First-principles data

Nb$_{6}$RhV (Pm$\bar{3}$) | r2SCAN with spin–orbit coupling | vanadium orbital moment m$_{orb}$ for S ∥ a: -0.046 μ_B
MgMn$_{2}$Se$_{2}$Te (Imm2) | HSE06 (remark: not the ground state) | min. optical phonon freq. at Γ (imag. as negative): 56.79 cm^-1
Au$_{2}$Pd$_{3}$Sn$_{2}$ (C2/m) | r2SCAN | per-atom electron population of the occupied Pd(4d) states: 9.4 | barycentre of the filled part of the Pd 4d band referenced to the Fermi energy: -3.06 eV | per-atom electron population of the occupied Au(5d) states: 9.7 | barycentre of the filled part of the Au 5d band referenced to the Fermi energy: -4.71 eV | per-atom electron population of the occupied Sn(5s) states: 1.5 | barycentre of the filled part of the Sn 5s band referenced to the Fermi energy: -7.83 eV
MgO$_{4}$Zn$_{3}$ (Pmn2$_{1}$) | GW (G₀W₀@r2SCAN) | computed minimum direct band gap: 3.83 eV | Z(VBM): 0.76 | Z(CBM): 0.83 | computed band gap in the presence of spin-orbit coupling: 3.82 eV | computed direct gap E$_{g}$,dir with spin-orbit coupling included: 3.82 eV [lab value: Mg0.25Zn0.75O (alloy, wurtzite, P63mc): band gap 3.8 eV (film, 300 K, optical absorption); MgO4Zn3 (alloy, P63mc): band gap 3.83 eV (film, optical absorption)]
zinc gallium sulfide (ZnGa$_{2}$S$_{4}$) (P$\bar{4}$2m) | a hybrid's calculation of manganese's light (HSE06 ΔSCF on r2SCAN+U's structure, scaled to measurement) | Mn²⁺ emission energy: 1.973 eV
AlAsGa$_{4}$Sb$_{4}$(010) surface (Cm), 8.5 Å thick | PBEsol | surface ionization potential (IP): 4.7 eV
magnesium cobalt sulfide (MgCo$_{2}$S$_{4}$) (Fd$\bar{3}$m) | r2SCAN | atomic volume: 17 Å³ per atom
Y3IrAl3Sn2 (P-62m) | r2SCAN | wavelength at the reflectance minimum: 520 nm | reflectivity at the dip: 45 %
MgPtCu2 (I-4m2) | r2SCAN | unscreened Drude ħω_p: 6.82 eV | minimum Drude plasma frequency over polarization directions: 6.18 eV | lowest plasmon frequency: 14.39 eV | plasmonic quality factor −ε$_{1}$/ε$_{2}$ at 633 nm: 0.59 | α$_{s}$ (opaque sample): 31 % | daylight transmittance of a 10 nm film: 28 %
Cr$_{2}$MnPd$_{9}$ (P4/mmm) | r2SCAN with spin–orbit coupling | MAE density: -0.22 MJ/m³ | E$_{MCA}$: -0.080 meV per magnetic atom
RbS$_{3}$SiTl (C2/m) | r2SCAN+rVV10 | electric field gradient V$_{zz}$ at Rb: 2.66 ×10²¹ V/m² | EFG asymmetry parameter η at the Rb site: 0.00 | absolute value of the nuclear quadrupole coupling constant of rubidium: 8.59 MHz | highest ν$_{NQR}$(Rb): 4.30 MHz | electric field gradient V$_{zz}$ at Tl: -12.5 ×10²¹ V/m² | EFG asymmetry parameter η at the Tl site: 0.20
Br$_{6}$HgPbPu (P312) | r2SCAN+rVV10 | electron DOS effective mass: 3.1 m_0 | effective density of states for electrons at T = 300 K: 1.4e+20 per cm³ | energy difference from the first conduction band to the next with the same spin: 0.51 eV | effective mass of holes: 3.9 m_0 | hole density-of-states effective mass: 5.5 m_0 | 300 K effective density of valence-band states N$_{V}$: 3.2e+20 per cm³